Reported measurements

AgSe3I (Pmna, 20 atoms per cell, diffraction) | experimental | unit cell volume 566 Å³
AlP (cubic, F-43m, 8 atoms per cell) | experimental | unit cell volume 162 Å³
HoCo2Ge2 (I4/mmm, Z = 2, powder X-ray diffraction) | experimental | unit cell volume 158 Å³
TmCd3 (Cmcm, Z = 4, diffraction) | experimental | unit cell volume 362 Å³
CeMn2Si2 (ThCr2Si2-type tetragonal, I4/mmm, 10 atoms per cell, 4 K, neutron powder diffraction) | experimental | unit cell volume 164 Å³
CuH6C4N8 (P21/c, Z = 2, 298 K, diffraction) | experimental | unit cell volume 454 Å³
MgHo (cubic, Pm-3m, Z = 1) | experimental | unit cell volume 53 Å³
Mg6MnO8 (Fm-3m, Z = 4, powder) | experimental | unit cell volume 589 Å³